Computed values

| Compound | Symmetry | experiment | Method | Compression modulus [GPa] |
|---|---|---|---|---|
| tetragonal NiRhAs | P4/nmm, No. 129 | - | r²SCAN | 208 |
| triclinic As₄O₂SeS₃ | P1, No. 1 | - | rVV10 | 20 |
| hexagonal Hf₂Ta₂C₂AsP | P6̄m2, No. 187 | - | PBEsol | 222 |
| orthorhombic CoIr₃ | Pmmm, No. 47 | - | r²SCAN | 320 |
| NaI | Fm-3m | bulk modulus = 16.1 GPa (295 K, average of room-temperature measurements in Landolt-Börnstein) | r²SCAN+rVV10 | 19 |
| monoclinic Sc₆TeSe₅ | C2/m, No. 12 | - | r²SCAN | 81 |
| monoclinic C₁₄H₁₄CdN₂O₅S₂ | C2/c, No. 15 | - | r²SCAN+rVV10 | 19 |
| orthorhombic Mg₂RhB₆ | Pbam, No. 55 | - | r²SCAN | 193 |
| CrVO3 | R3c | - | r²SCAN+U | 229 |
| orthorhombic Gd₂Co₂Al | Immm, No. 71 | - | r²SCAN | 79 |
| tetragonal La₂SbO₂ | I4/mmm, No. 139 | - | r²SCAN | 67 |
| A15 Mo3Sn | Pm-3n | - | r²SCAN | 231 |